First-principles data

Task: estimate the hybrid DFT (HSE06) result for InHf4C2Sb (space group P-6m2) (remark: doubtful: the average over energy may be far from the value at the Fermi level itself, and can even change the other way).
Answer: D(E) averaged from about 0.2 eV below to about 0.2 eV above E_F 0.251 states/eV per atom

Task: estimate the hybrid DFT (HSE06) result for a (110)-oriented PdIrLa2 surface (space group P4/mmm) (film 10.1 angstroms in thickness).
Answer: D(E) averaged from about 0.2 eV below to about 0.2 eV above E_F 0.516 states/eV per atom

Q: What does DFT (PBEsol) give for Tm3PbSi (space group Pm-3m)?
A: The D(E) averaged from about 0.2 eV below to about 0.2 eV above E_F is 5.338 states/eV per atom, the spin polarization ratio near the Fermi energy is -92.27 % and the highest spin magnetic moment among all atomic sites is 1.387 μ_B.

Task: estimate the HISS+SOC result for SnNbTa (space group I4mm).
Answer: D(E) averaged from about 0.2 eV below to about 0.2 eV above E_F 0.326 states/eV per atom and avg. Fermi velocity v_F 5.487 10⁵ m/s

Q: What does DFT (PBEsol) give for fcc Ir (space group Fm-3m)?
A: The D(E) averaged from about 0.2 eV below to about 0.2 eV above E_F is 0.902 states/eV per atom, the avg. Fermi velocity v_F is 7.996 10⁵ m/s, the polycrystalline shear modulus in the Voigt-Reuss-Hill approximation is 242.5 GPa, the polycrystalline Young's modulus (Hill) is 602.9 GPa, the elastic stiffness c11 is 644.8 GPa and the elastic stiffness c12 is 263.9 GPa.
Experimentally, Ir (Fm-3m) has a shear modulus of 220.6 GPa, a Young's modulus of 510 GPa, a C11 of 580 GPa (single crystal, 300 K) and a C12 of 242 GPa (fcc, 298 K).

Task: estimate the DFT (LDA) result for a (10-11)-oriented CuCo4 surface (space group R-3m) (film 8.5 angstroms in thickness).
Answer: D(E) averaged from about 0.2 eV below to about 0.2 eV above E_F 1.100 states/eV per atom, spin polarization ratio near the Fermi energy -69.36 % and highest spin magnetic moment among all atomic sites 1.838 μ_B

Q: What does r²SCAN+rVV10 give for AlZnCuAg (space group F-43m)?
A: The D(E) averaged from about 0.2 eV below to about 0.2 eV above E_F is 0.170 states/eV per atom and the avg. Fermi velocity v_F is 15.08 10⁵ m/s.

Q: What does HSE06+D3(BJ) give for TaHf2S5Te (space group P3m1) ((0001)-plane biaxial strain: -0.8%)?
A: The D(E) averaged from about 0.2 eV below to about 0.2 eV above E_F is 0.281 states/eV per atom.

Task: estimate the DFT (LDA) result for NiCaSi2 (space group P63/mmc) (ε = +2% along [0001], all other strain components zero).
Answer: D(E) averaged from about 0.2 eV below to about 0.2 eV above E_F 0.316 states/eV per atom

Task: estimate the DFT (PBEsol) result for CsCl-type IrTi (P = 4 GPa).
Answer: D(E) averaged from about 0.2 eV below to about 0.2 eV above E_F 1.671 states/eV per atom

Q: What does N12 give for Ag4CuRh (space group Pmmm)?
A: The D(E) averaged from about 0.2 eV below to about 0.2 eV above E_F is 0.597 states/eV per atom, the spin polarization ratio near the Fermi energy is -25.49 % and the highest spin magnetic moment among all atomic sites is 0.407 μ_B.

Q: What does PBEsol+SOC give for γ′-Ni3Ti?
A: The D(E) averaged from about 0.2 eV below to about 0.2 eV above E_F is 0.507 states/eV per atom.

Q: What does vdW-DF-cx give for AlPtNiTi (space group F-43m) (P = 8 GPa)?
A: The D(E) averaged from about 0.2 eV below to about 0.2 eV above E_F is 0.820 states/eV per atom and the avg. Fermi velocity v_F is 3.016 10⁵ m/s.

Q: What does DFT (r2SCAN) give for AgPtY2 (space group P4/mmm)?
A: The D(E) averaged from about 0.2 eV below to about 0.2 eV above E_F is 0.634 states/eV per atom, the avg. Fermi velocity v_F is 6.128 10⁵ m/s, the polarization-averaged intraband plasma energy is 5.844 eV, the free-carrier plasma energy in the ab plane is 5.902 eV, the intraband plasma energy for polarisation parallel to the c axis is 5.728 eV and the direction-averaged ρλ is 9.695 10⁻¹⁶ Ω m².

Q: What does r²SCAN-L give for NiCo7Ir2 (space group P3m1) (P = 5 GPa)?
A: The D(E) averaged from about 0.2 eV below to about 0.2 eV above E_F is 0.928 states/eV per atom, the spin polarization ratio near the Fermi energy is -30.84 % and the highest spin magnetic moment among all atomic sites is 1.748 μ_B.

Q: What does r²SCAN+SOC give for ScGeS (space group P4/nmm) (same cell size and shape as YGeS)?
A: The D(E) averaged from about 0.2 eV below to about 0.2 eV above E_F is 0.350 states/eV per atom.

Task: estimate the DFT (r2SCAN) result for YV2Ge2 (space group I4/mmm).
Answer: D(E) averaged from about 0.2 eV below to about 0.2 eV above E_F 0.355 states/eV per atom

Q: What does r²SCAN+SOC give for the (10-10) surface of Ta2AlC MAX phase (space group P63/mmc) (13.3 Å film)?
A: The D(E) averaged from about 0.2 eV below to about 0.2 eV above E_F is 0.416 states/eV per atom.

Q: What does hybrid DFT (HSE06) give for Co3MoW2 (space group Pmm2) ((010)-plane biaxial strain: -2.4%) (remark: doubtful: the k-mesh, or the interpolation on it, may be too coarse)?
A: The D(E) averaged from about 0.2 eV below to about 0.2 eV above E_F is 0.618 states/eV per atom.

Q: What does DFT (r2SCAN) give for NiAu3Mo (space group C2/c)?
A: The D(E) averaged from about 0.2 eV below to about 0.2 eV above E_F is 0.801 states/eV per atom.

Q: What does HSE06+D3(BJ) give for hexagonal Sb2Te (space group P-3m1) (+3% uniaxial strain along [11-20], other dimensions held)?
A: The D(E) averaged from about 0.2 eV below to about 0.2 eV above E_F is 0.059 states/eV per atom, the strain energy is 8.038 meV atom⁻¹ and the uniaxial stress (+ tensile, − compressive) is 2.880 GPa.

Task: estimate the DFT (LDA) result for Al3Co2Ru (space group P4/mmm).
Answer: D(E) averaged from about 0.2 eV below to about 0.2 eV above E_F 0.432 states/eV per atom

Q: What does OFR2 give for NiMgSi (space group P4/nmm)?
A: The D(E) averaged from about 0.2 eV below to about 0.2 eV above E_F is 0.517 states/eV per atom.

Task: estimate the hybrid DFT (HSE06) result for a (001)-oriented RhMnP surface (space group Pnma) (film 3.5 angstroms in thickness).
Answer: D(E) averaged from about 0.2 eV below to about 0.2 eV above E_F 0.249 states/eV per atom, spin polarization ratio near the Fermi energy -20.00 % and highest spin magnetic moment among all atomic sites 4.261 μ_B